Simulation summary

formula; symmetry; case; method; remark; result; experimental value
tetragonal Au2SnTm2; P42/mnm; -; r²SCAN; -; "stiffness matrix element C11 142 GPa; stiffness matrix element C12 86.2 GPa; stiffness matrix element C13 67.6 GPa; stiffness matrix element C33 132 GPa; stiffness matrix element C44 52.2 GPa; stiffness matrix element C66 47.9 GPa"; -
tetragonal O9SrV4; P4/n; -; r²SCAN; -; cell volume per atom 13.3 A^3/atom; volume 13.19 Å³/atom (diffraction)
hexagonal Ba4Cl6O; P63mc; electrons; r2SCAN+SOC; -; "S (900 K, doping 1e+18 cm⁻³) -730 μV/K; S (900 K, doping 1e+19 cm⁻³) -532 μV/K; S (900 K, doping 1e+20 cm⁻³) -338 μV/K; S (900 K, doping 1e+21 cm⁻³) -160 μV/K"; -
rhombohedral Al3As3GaSb; R3m; -3.6% strain along [1-100], no Poisson relaxation; r²SCAN; -; lowest Γ-point phonon frequency excluding acoustic modes (imaginary reported as negative) 45.69 1/cm; -
CuAu-I-type AsGa2Sb; -; -; HSE06; -; "ion-clamped dielectric constant 12.7; real part of the refractive index 3.56; n_max − n_min 0.031; reflectivity below the band gap 0.315; high-frequency polarizability α∞ 19.3 Å³ per formula unit"; -
TlSn2Br5; I4/mcm; -; r2SCAN+rVV10; -; bulk modulus K 19 GPa; -
trigonal BaGeO6Os; P312; -; SevenNet-l3i5 (machine-learned potential); without LO-TO splitting; highest optical phonon frequency at Γ 716 1/cm; -
amorphous Al79La16Ti5 oxide; -; -; r2SCAN+rVV10; a learned potential made the glass; "average Z*(Al) 2.80 e; average Z*(La) 4.01 e; average Z*(O) -2.00 e; average Z*(Ti) 4.03 e"; -
trigonal BaSn2YbZn2; P-3m1; -; r²SCAN; -; "imaginary dielectric function ε2 (interband only) at 0.5 eV 19; imaginary dielectric function ε2 (interband only) at 0.75 eV 18; imaginary dielectric function ε2 (interband only) at 1 eV 17; imaginary dielectric function ε2 (interband only) at 1.25 eV 17; imaginary dielectric function ε2 (interband only) at 1.5 eV 18; imaginary dielectric function ε2 (interband only) at 2 eV 23"; -
trigonal Co3Fe2Ge; P-3m1; -3% strain along [0001], no Poisson relaxation; PBEsol; -; lowest Γ-point phonon frequency excluding acoustic modes (imaginary reported as negative) 158.2 1/cm; -
zircon-type O4VY; -; -; a search for surface states (r2SCAN); -; "calculated extension of empty surface states into the gap from the conduction band edge 0.00 eV; calculated in-gap extent of occupied surface states above the bulk VBM 0.36 eV; calculated total extent of surface states into the band gap 0.36 eV"; -
TaNbN (23.3% Ta); P-6m2; random alloy; r²SCAN; -; E_f -1.33 eV atom⁻¹; -
tetragonal BaMgO2; P4/nmm; substitutional manganese impurity at the magnesium site; r2SCAN with HSE06 band edges; -; "(3+/2+) level's depth below the conduction band minimum 3.91 eV; (2+/+) level relative to the valence band maximum 1.59 eV; (2+/+) level's depth below the conduction band minimum 2.60 eV; (+/0) level relative to the valence band maximum 3.00 eV; (+/0) level's depth below the conduction band minimum 1.19 eV"; -
tetragonal AlAs2B; P-4m2; ε_biax = +1.5% in the (001) plane, all other strains zero; RS-DDH; -; calculated min. direct gap 1.189 eV; -
tetragonal AsEu4Se3; I4/mmm; -; r2SCAN+rVV10; -; "reflectance trough wavelength 690 nm; reflectivity at the dip wavelength 20 %"; -
tetragonal Ag3Ga4Sr2Zn; P-4m2; -; r²SCAN; -; "imaginary dielectric function ε2 (interband only) at 0.5 eV 67; imaginary dielectric function ε2 (interband only) at 0.75 eV 35; imaginary dielectric function ε2 (interband only) at 1 eV 33; imaginary dielectric function ε2 (interband only) at 1.25 eV 22; imaginary dielectric function ε2 (interband only) at 1.5 eV 22; imaginary dielectric function ε2 (interband only) at 2 eV 12"; -
rhombohedral Mn3O24P6Sn2V; R3; -; HSE06; -; "max. abs. magnetic moment per Mn atom (within atomic spheres) 4.23 Bohr magnetons; max. abs. magnetic moment per V atom (within atomic spheres) 0.78 Bohr magnetons"; -
cubic LiNi2O4; P4332; -; r2SCAN+U; -; E_f -1.23 eV atom⁻¹; -
CeTh3O8; Pm-3m; -; r²SCAN; -; E_f -4.07 eV atom⁻¹; -
BaSr3Ga4In4; Pm; -; PBEsol; -; lowest Γ-point phonon frequency excluding acoustic modes (imaginary reported as negative) 59.82 1/cm; -
tetragonal BaLa2O5Pt; P4/mbm; (101)-oriented surface, top layer La, then 2 O; r²SCAN; -; γ_surf 1.19 J m⁻²; -
monoclinic Na3Nd2S6Tb; C2/m; -; r²SCAN; -; "density-of-states mass of conduction electrons 1.4 m_e; effective density of states in the conduction band at 300 K 4e+19 per cm³; energy separation to the next conduction band 0.38 eV; effective mass (holes) 1.4 m_e; density of states effective mass of holes 4.4 m_e; valence-band effective DOS at 300 K 2.3e+20 per cm³"; -
BaIn6Bi2; P4/mmm; -; r2SCAN+rVV10; -; cell volume per atom 30.4 A^3/atom; -
SrMg2(PO4)2; P-3; -; r²SCAN; -; "Sr-projected ⟨ωph⟩ 120 1/cm; Mg-projected ⟨ωph⟩ 357 1/cm; P-projected ⟨ωph⟩ 649 1/cm; O-projected ⟨ωph⟩ 503 1/cm"; -
Im-3m Li(110) on Fm-3m Rh(111), fit 4; -; -; r2SCAN+rVV10; -; "work of separation W_sep 2.71 J m⁻²; minimum atom–atom distance between film and substrate 2.46 angstrom; contact potential difference Φ(Li) − Φ(Rh) -1.91 eV"; -
monoclinic LiO8Ta3; C2/c; (22-1)-oriented surface, top layer O, then O, 2 O, O, O and LiTa3, from the bulk band edges; HSE06; -; surface electron affinity χ 3.81 eV; -
monoclinic O7P2Sb; P21; -; r²SCAN; -; "me* along b 0.90 m_e; conduction-band effective mass at 3° from [10−1] 2.2 m_e; conduction-band effective mass at 19° from [101] 12 m_e"; -
monoclinic PdTe2Y3; C2/m; -; r2SCAN+rVV10; -; "number of electrons in occupied 5p states per Te atom 4.6; centre of gravity of the occupied Te 5p states with respect to the Fermi energy -3.94 eV"; -
Lu2Sn2O7; Fd-3m; -; an estimate of Ce³⁺'s light (PBEsol ΔSCF and a learned potential's force constants, scaled to measurement); -; estimated photon energy of 5d → 4f emission from trivalent cerium 2.77 eV; -
orthorhombic AlLi5O4; Pbca; substitutional magnesium impurity at the lithium site, 8c site at fractional coordinates (0.17, 0.62, 0.61), growth optimized for forming this defect; r2SCAN with HSE06 band edges; -; E_form at the VBM (q = +1) -3.58 eV; -
Sc3Ir2PdAl3; P-62m; -; r²SCAN; -; "real part of the dielectric constant at a wavelength of 633 nm -0.28; imaginary dielectric function ε2(633 nm) 20"; -
rhombohedral CN2OSr2; R-3m; substitutional manganese impurity at the strontium site; r2SCAN with HSE06 band edges; -; 300 K emission peak width (FWHM) for capture of a CBM electron by the +1 charge state 0.80 eV; -